{"compound": "monoclinic MnCuO2", "experiment": "ordered moment = 3.03 μB (for Mn, roughly, at 4 K, by neutron diffraction, on a powder)", "method": "r2SCAN+D4", "Mn spin moment [μB]": 3.26}
{"compound": "CaMn2O4", "space_group": "Pbcm", "experiment": "ordered moment = 3.6 μB (orthorhombic, for Mn, 4.2 K)", "method": "revTPSS", "Mn spin moment [μB]": 3.07}
{"compound": "hexagonal Mn5Si3", "space_group": "P63/mcm", "experiment": "ordered moment = 2.3 μB (for Mn, the largest of the sites' moments)", "method": "rVV10", "Mn spin moment [μB]": 2.34}